Calculated properties

PBEsol run on GdNb2Al4 [I4/mmm] finished: magnetization M = 1.03 μB/atom
r²SCAN run on SrBeSi₂N₄ [P6̄2c, no. 190] finished: magnetization M = 0.00 μB/atom
r²SCAN run on VCo5Ir6 [Immm] finished: magnetization M = 0.00 μB/atom
r2SCAN+rVV10 run on W2O4(P2O7) [Pnma] finished: magnetization M = 0.00 μB/atom
r²SCAN run on VNi₄Pt [P2₁/m, no. 11] finished: magnetization M = 0.22 μB/atom
r²SCAN run on Cr₃Ir [Pm3̄n, no. 223] finished: magnetization M = 0.00 μB/atom
r2SCAN+U run on CoPtNpO₆ [P3̄1c, no. 163] finished: magnetization M = 0.44 μB/atom
r²SCAN run on PtHfIrO₆ [Pmn2₁, no. 31] (remark: the magnetic order is undecided) finished: magnetization M = 0.02 μB/atom
r²SCAN run on Ti2Cu3 [I4/mmm], +0.75% shear strain between [001] and [100] finished: magnetization M = 0.28 μB/atom
r2SCAN+rVV10 run on FeRuP₃ [Cmc2₁, no. 36] finished: magnetization M = 0.00 μB/atom
LDA run on L21 TaCo₂Al finished: magnetization M = 0.33 μB/atom; vs experiment: saturation moment per atom = 0.375 μB
r²SCAN run on GdPt₂AlSi [P4/nmm, no. 129] finished: magnetization M = 0.00 μB/atom